Simulation summary

- Cd₃O₄Rb₂ [C2/c]: HSE06 theoretical direct band gap 2.06 eV
- TaMo2 [I4/mmm]: PBEsol mass density 12.89 g cm⁻³, average nearest-neighbor distance ⟨dNN⟩ 2.729 angstrom, length of lattice vector a 3.169 angstrom, unit-cell parameter c 9.565 angstrom, mean distance d_avg of the 8 nearest atoms from the Ta site 2.772 angstrom
- KN₄TaW [I4̄]: HSE06 theoretical bandgap energy 2.7 eV
- zinc blende SeZn [F4̄3m], at 1 GPa: HSE06@PBE theoretical direct gap Eg,dir 2.466 eV; vs experimental value: SeZn (F-43m) at ambient pressure: band gap = 2.58 eV (298 K)
- FIO₂ [Pnma]: r2SCAN+D4 mass density 4.65 g cm⁻³, decomposition energy ΔEd (compound minus competing phases) 89 meV atom⁻¹
- Mn₂PdTe₃ [P6̄m2]: r2SCAN+rVV10 largest atomic magnetic moment 4.36 μ_B, μ0M 0.00 T, abs(P(EF)) 0.0 %, energy gain of the FM state over the most stable alternative spin configuration -114 meV per magnetic atom
- HoKS₂ [R3̄m]: HSE06 (remark: 4f levels left out) theoretical direct band gap 3.94 eV
- BaPd3ZnSi4 [Cmcm]: r2SCAN+rVV10 mass density 6.58 g cm⁻³, E_coh 4.55 eV per atom, DOS at the Fermi level 0.28 per eV per atom
- Ca₂Ga₂O₅ [Ima2]: r²SCAN εs 14
- BInPSb [Pmm2]: PBEsol formation energy from the elements 0.2 eV per atom
- Ag₂Cs₂GeS₄ [Fddd]: HSE06 theoretical direct band gap 3.53 eV
- LaI2 [I4/mmm]: r²SCAN 300 K resistivity of 8-nm-wide square nanowires calculated with the r²SCAN functional 59.4 μΩ-cm
- LuRe₂ [Fd3̄m]: r²SCAN bulk modulus B0 226 GPa
- FI₂Sb [Imm2]: rev-vdW-DF2 atomic volume 35 Å³/atom
- ordered K₀.₅Li₀.₅F [I4̄2d]: r2SCAN+rVV10 atomic volume 13 Å³/atom
- ordered InP₀.₇₅As₀.₂₅ [P4̄3m]: PET-OMAD-S (machine-learned potential) Vickers hardness (empirical model) 4.520 GPa, polycrystalline longitudinal elastic wave velocity vl 4.517 km/s, transverse elastic wave velocity in the polycrystal 2.449 km/s, Debye temperature ΘD from the average sound velocity 274.3 K
- BaINO₆ [Pmn2₁]: HSE06 theoretical direct band gap 4.81 eV
- CuKO [Pnma]: r²SCAN r2SCAN electronic dielectric constant 3.59
- BeCaH₄O₄ [Fdd2]: r2SCAN+rVV10 mass density 2.36 g cm⁻³, decomposition energy ΔEd (compound minus competing phases) 42 meV atom⁻¹, E_coh 4.60 eV per atom
- H₂Sc [Fm3̄m], on the lattice of LuH2: PET-OMAD-S (machine-learned potential) lowest zone-centre optic mode frequency (negative when imaginary) 849.0 1/cm
- AlBaHSi [P3m1], +3% biaxial strain in the (10-10) plane: PBEsol+D3(BJ) lowest zone-centre optic mode frequency (negative when imaginary) 143.4 1/cm
- Bi₂PtSr₄ [I4̄2d]: PBE mass density 6.48 g cm⁻³, decomposition energy ΔEd (compound minus competing phases) 54 meV atom⁻¹, E_coh 3.26 eV per atom
- Cs₂O₂ [Immm]: HSE06 atomic volume 27 Å³/atom; vs experimental value: volume = 26.11 Å³/atom (diffraction)
- ordered NaAgSe₀.₂₅S₀.₂₅Te₀.₅ [I4mm], neutral Se-on-Ag antisite defect, 24-atom cell, from the pure elements: PBEsol formation enthalpy 1.1 eV
- Pt2Si [I4/mmm], at 3 GPa: PBEsol atomic volume 15 Å³/atom; vs experimental value: Pt2Si (I4/mmm) at ambient pressure: volume = 15.49 Å³/atom (diffraction)
- C₄ReTi₃ [R3̄m]: r²SCAN magnetization M 0.0 μB per atom
- Nb₂Ru₃Ti [P4/mmm]: PET-OMAD-S (machine-learned potential) bulk modulus B0 230 GPa
- BeCs₂O₄Si [Imm2]: r2SCAN+rVV10 mass density 4.31 g cm⁻³, decomposition energy ΔEd (compound minus competing phases) 33 meV atom⁻¹, E_coh 5.34 eV per atom
- Sc2InN3 [C2/m]: PBE length of lattice vector a 16.75 angstrom, b-axis length 3.248 angstrom, unit-cell parameter c 5.587 angstrom, angle between the a and c axes of the conventional cell 108.9 °
- AsGe₄PS₄ [C2/m]: HSE06 theoretical bandgap energy 0.9 eV
- ZnSiN2 [R-3m]: PBEsol Debye temperature ΘD from the average sound velocity 752.5 K
- Al₂BaO₈Si₂ [R3̄]: HSE06 theoretical direct band gap 6.98 eV